First-principles data

We ran HSE06 on tetragonal RaHCl (P4/nmm, tetragonal) and found that its theoretical electronic band gap is 4.62 eV.
When triclinic BaAg2SnSeS3 (P1, triclinic) is calculated with r2SCAN+rVV10 and r2SCAN, the longitudinal e_max is 0.23 C/m2, the maximum longitudinal piezoelectric strain coefficient is 5.8 pC/N, the highest piezoelectric d constant for shear deformation is 11.2 pC/N, the magnitude of dh is 2.1 pC/N, the maximum longitudinal piezoelectric voltage coefficient is 55.5 mV m/N and the max. coupling kt² is 0.9 %.
When HfGa2 (I41/amd) is calculated with r2SCAN, the cell volume per atom is 17.2 A^3/atom. When it is measured, the volume is 17.36 Å³/atom (diffraction).
When electrons as charge carriers in orthorhombic lanthanum(III) sulfide (La2S3) (Pnma, orthorhombic) is calculated with r2SCAN+SOC, the thermoelectric power at 600 K and a carrier density of 1e+18 cm⁻³ is -492 μV K⁻¹, the thermoelectric power at 600 K and a carrier density of 1e+19 cm⁻³ is -297 μV K⁻¹ and the thermoelectric power at 600 K and a carrier density of 1e+20 cm⁻³ is -121 μV K⁻¹.
We ran r2SCAN+rVV10 shifted to the HSE06 gap on triclinic C8H10BaN4O8 (P-1, triclinic) and found that its long-wavelength index of refraction is 1.74, its electronic dielectric constant is 3.04, its refractive index at 589 nm is 1.78, its Δn (long-wavelength limit) is 0.417, its birefringence at 589 nm is 0.470 and its Abbe number is 27.
When Fe2Co5 (C2/m) is calculated with r2SCAN, the number of electrons in occupied 3d states per Fe atom is 6.7, the centroid of the occupied Fe 3d PDOS (EF = 0) is -3.36 eV, the number of electrons in occupied 3d states per Co atom is 7.7 and the centroid of the occupied Co 3d PDOS (EF = 0) is -3.13 eV.
We ran r2SCAN on orthorhombic CuScSn2S5 (Cmc2_1, orthorhombic) and found that its ΔE_hull is 81 meV/atom, its E_coh is 4.11 eV/atom, its crystallographic density Dx is 4.18 g/cm³ and its spin-orbit-corrected formation energy per atom is -0.862 eV/atom.
When tetragonal YV4Fe8 (I4/mmm, tetragonal) is calculated with r2SCAN+SOC, the orbital magnetic moment of vanadium with spins along c is -0.028 μB, the m_orb(Y) for M ∥ a is -0.003 μB and the m_orb(V) for M ∥ a is -0.027 μB.
When cubic calcium fluorotitanate (CaTiF6) (Fm-3m, cubic) ([110] axis strained uniaxially by +2%) is calculated with PBEsol, the lowest ω_opt(Γ) (< 0 if imaginary) is 21.21 cm-1, the orientationally averaged electronic relative permittivity εr,∞ is 2.152 and the isotropically averaged refractive index n(λ → ∞) is 1.467.
We ran r2SCAN+rVV10 on La2O3–TiO2–Y2O3 glass (39.3 mol% La2O3, 51.9 mol% TiO2, 8.9 mol% Y2O3) (remark: a learned potential made the glass) and found that its specific heat capacity in the harmonic approximation at 500 K is 0.475 kJ/(kg K) and its specific heat capacity in the harmonic approximation at 600 K is 0.488 kJ/(kg K).
We ran r2SCAN on tetragonal NbCo2Zn (P4/mmm, tetragonal) and found that its compression modulus is 167 GPa.
We ran r2SCAN on rhombohedral trimagnesium diphosphide (Mg3P2) (R-3c, rhombohedral) and found that its number of electrons in occupied 3p states per P atom is 5.1 and its centroid of the occupied P 3p PDOS (E_VBM = 0) is -2.01 eV.
When monoclinic Sr3SnSe2S2 (Cm, monoclinic) (start: r²SCAN, carriers: holes) is calculated with G₀W₀@r2SCAN, with spin-orbit coupling where it matters, at 300 K, the p-type DOS effective mass md* at the G₀W₀ level is 0.20 m_0.
We ran r2SCAN on CaZn2Ti8O19 (P1) and found that its ΔE_hull is 12 meV/atom, its E_coh is 6.33 eV/atom and its crystallographic density Dx is 4.37 g/cm³.
When orthorhombic Ga2Te2S (Imm2, orthorhombic) is calculated with r2SCAN+rVV10 and r2SCAN, the maximum thickness-shear electromechanical coupling coefficient k² is 4.8 %, the maximum effective transverse piezoelectric coefficient e31,f is 0.20 C/m2 and the maximum piezoelectric energy-harvesting figure of merit (FOM) is 0.46 GPa.
We ran r2SCAN+U on monoclinic Ni3O4 (C2/m, monoclinic) and found that its plasma frequency ωp is 0.24 eV, its vF,rms is 1.01 ×10⁵ m/s, its figure of merit ρ0λ is 909 ×10⁻¹⁶ Ω m², its lowest Drude plasma frequency is 0.03 eV, its plasma frequency along the direction where it is highest is 0.31 eV and its ρ0λ along the best axis is 564 ×10⁻¹⁶ Ω m².
When rhombohedral Bi2Ge3Te6(0001) surface (R3m, rhombohedral) (terminated by Te over Bi, Te, Bi, Te, Ge, Te and Ge and, on the other side, terminated by Ge over Te, Te, Ge, Te and Ge) is calculated with r2SCAN+rVV10, the averaged surface energy E_surf is 0.28 J/m² and the average isotropic surface stress (positive = tensile) is 0.7 N/m.
When orthorhombic PbGe3Si (Imm2, orthorhombic) ([010] axis strained uniaxially by +1.5%) is calculated with r2SCAN, the lowest ω_opt(Γ) (< 0 if imaginary) is 33.64 cm-1.
When rhombohedral Ni3Se2 (R32) is calculated with HSE06, the theoretical electronic band gap is 0.00 eV.
We ran HSE06+BSE on orthorhombic magnesium metatitanate (MgTiO3) (Cmcm, orthorhombic) and found that its ground-state direct-exciton binding energy is 0.558 eV and its index of refraction at 589 nm (excitons included) is 2.406. Measurements on MgTiO3 (geikielite (hexagonal), R-3) find a refractive index of 2.19 (mean index).
We ran r2SCAN on rhombohedral ordered SrMg1.5Cd0.5 (R-3m, rhombohedral) and found that its abs. cross section per particle volume (small sphere in water, 400–700 nm) is 39 μm²/μm³ and its abs. cross section per particle volume (small sphere in water, 700–1350 nm) is 3.5 μm²/μm³.
We ran r2SCAN on tetragonal YPt3Sn (I4mm, tetragonal) and found that its theoretical energy gap including spin-orbit interaction is 0.00 eV.
We ran HSE06 on Ga on Si's site next to vanadium (V, which isn't a vacancy) on Si's site in 4H-SiC (P63mc) and found that its transition level ε(0/-) measured from the VBM is 1.56 eV, its transition level ε(0/-) measured down from the CBM is 1.58 eV, its transition level ε(-/2-) measured from the VBM is 2.58 eV and its transition level ε(-/2-) measured down from the CBM is 0.56 eV.
When rhombohedral Ca2Ir3O8 (R-3m, rhombohedral) is calculated with r2SCAN, the D(EF) with spin-orbit interaction is 0.43 per eV per atom and the cohesion energy calculated with SO coupling is 5.20 eV/atom.